Computed values

Calculations on TlCuThSe₃ (space group Cmcm) with PBE yield a calculated least direct gap of 1.79 eV.
With Boltzmann equation in PET-OMat, on a structure that the potential relaxed and DFT didn't, we obtain for CeThRh₂Sb₂ (space group P4̄m2) (temperature: 300) a mean lattice thermal conductivity at 300 K by the Boltzmann equation in a learned potential of 2.43 W/(m K), a lattice thermal conductivity in its best direction at 300 K by the Boltzmann equation in a learned potential of 2.49 W/(m K), a lattice thermal conductivity in its worst direction at 300 K by the Boltzmann equation in a learned potential of 2.30 W/(m K), a ratio of the best direction's lattice thermal conductivity to the worst's at 300 K by the Boltzmann equation in a learned potential of 1.08, a mean lattice thermal conductivity with one isotope of each element at 300 K by the Boltzmann equation in a learned potential of 2.43 W/(m K) and a mean width of the phonons, as a share of their frequency, at 300 K by the Boltzmann equation in a learned potential of 2.1 %.
With PBEsol, we obtain for BaTlInGa₂ (space group I4̄m2) a density of 7.66 g/cm³ and a states at Fermi level of 0.20 per eV per atom.
Calculations on Ni₄AuAgSn₄ (space group Pm) with vdW-DF-cx yield a calculated band gap of 0.00 eV.
Calculations on Na₅Li₄Bi₅S₁₂ (space group P3m1) with r2SCAN+rVV10 yield a volume of 22.0 Å³ per atom.
Calculations on Ca₂AgPCl₂ (space group P6₃/mmc) with HSE06 yield a calculated least direct gap of 1.70 eV.
With r2SCAN+rVV10 with independent particles and HSE06's gap, at 2000 nm, we obtain for KTl₂Ag₃S₃ (space group R3̄c) (gap: HSE06, wavelength: 2000, thickness: 500) a refractive index at 2000 nm, if that lies below the direct gap of 2.90 and a birefringence at 2000 nm, if that lies below the direct gap of 0.206.
Calculations on Co2Si2O7 (space group P-31m) with r2SCAN yield a bulk modulus of 189 GPa.
As measured, GaF3 (R-3c) has a band gap of 9.8 eV. With HSE06, we obtain for GaF₃ (space group Pm3̄m) a calculated least direct gap of 7.83 eV.
Calculations on InScAl₂O₆ (space group P2₁/c) with PBE yield a formation energy of -2.57 eV per atom.
Calculations on a 2D form of CdCl2-type CdBr₂ (number of layers: 1) with PBE+D3(BJ) yield a cleavage energy of 0.20 J/m².
In experiments on HgI2 (P42/nmc), the volume is 39.46 Å³/atom (diffraction). With r2SCAN+rVV10, we obtain for α-HgI₂ a volume of 40.2 Å³ per atom.
Calculations on CaMg₂As₂ (space group P3̄m1) (at p = 2 GPa) with GW (G0W0@PBE) yield a calculated smallest direct gap of 2.641 eV.
With the learned potential PET-MAD, we obtain for RbZr₂N₃ (space group I4/mmm) a height above the crystal of the lowest other structure found, as a learned potential alone relaxes both of -12 meV per atom.
Calculations on Sc₄AgRh₃ (space group Im3̄m) with WC yield a density of states within about 0.4 eV of the Fermi level of 0.607 states/eV per atom.
Calculations on Li₅V₄O₉ (space group Cm) with r2SCAN+U yield a largest atomic moment of 1.48 μB, a magnetisation of 0.08 T and a lead of parallel spins over the best other order of -13.3 meV per magnetic atom.
Calculations on K₂ZrAs₂O₆ (space group R3̄m) with r2SCAN yield a formation energy of -2.19 eV per atom.
With r2SCAN with spin-orbit coupling, by independent particles and with the shift to HSE06's gap, we obtain for KNaSb₂S₄ (space group C2) (gap: HSE06, wavelength: 589, thickness: 500) (remark: rough) an absorption coefficient at 589 nm with spin-orbit coupling of 0.57 per μm.
With PBE+D3(BJ), we obtain for ordered W₀.₅Mo₀.₅Te₂ (space group P6̄m2) a shear modulus (Hill average) of 40.77 GPa, a Young's modulus (Hill average) of 95.53 GPa, an elastic constant C11 of 138.8 GPa, an elastic constant C12 of 26.91 GPa and an elastic constant C13 of 15.40 GPa.
Calculations on Pb₂NiTeO₆ (space group C2/m) with r2SCAN yield a calculated band gap of 2.01 eV.
Measurements on CoO (fcc, Fm-3m) find a density of 6.45 g/cm³. Calculations on CoO (space group P4₂/mnm) with r2SCAN+U yield a density of 4.97 g/cm³.
Calculations on NaLiRe₂N₄ (space group P3̄m1) with r2SCAN yield a formation energy of -0.56 eV per atom.
Calculations on ordered Ba₀.₅Sr₀.₅O (space group P4/mmm) with PET-OMAD-S (machine-learned potential) yield a volume of 19.0 Å³ per atom.
As measured, ReSi (P213) has a density of 13.04 g/cm³ (X-ray). With PBE, we obtain for ReSi (space group Pm3̄m) a density of 13.34 g/cm³, an energy above competing phases of 167 meV/atom, a cohesive energy of 6.35 eV/atom and a states at Fermi level of 0.59 per eV per atom.
Calculations on AlBAs₂ (space group P4̄m2) (+1% uniaxial strain parallel to [100]) with PBEsol yield a volume of 18.1 Å³ per atom.
With r2SCAN+rVV10, we obtain for Cu₂GaCrO₄ (space group P3̄m1) a density of 6.04 g/cm³, an energy above competing phases of -1 meV/atom and a cohesive energy of 4.98 eV/atom.
With PBEsol with the coupling to phonons, we obtain for La2NBr (space group P63/mmc) a Sommerfeld coefficient γ of 2.38 mJ/(mol K²).
Calculations on rock-salt LiCl (space group Fm-3m) with PBEsol yield an electron effective mass of 0.46 electron masses.
With r2SCAN+rVV10, we obtain for ScOCl (space group R3̄m) a density of 3.29 g/cm³, an energy above competing phases of -55 meV/atom and a cohesive energy of 6.14 eV/atom.
With r2SCAN+rVV10, we obtain for HfTiSi₂O₈ (space group Imm2) a hole mass (harmonic mean over directions) of 1.663 m_e.
In experiments on CeCo4Ga (alloy, P6/mmm), the saturation moment per atom is 0.3667 μB (4 K, magnetisation to 9 T). Calculations on CeCo4Ga (space group P-6m2) with r2SCAN yield a largest atomic moment of 1.66 μB, a magnetisation of 0.62 T and a size of the spin polarisation at Fermi level of 28 %.
Calculations on CsAsS₂ (space group P2₁/c) with r2SCAN yield a density of 3.16 g/cm³, an energy above competing phases of 27 meV/atom and a cohesive energy of 3.14 eV/atom.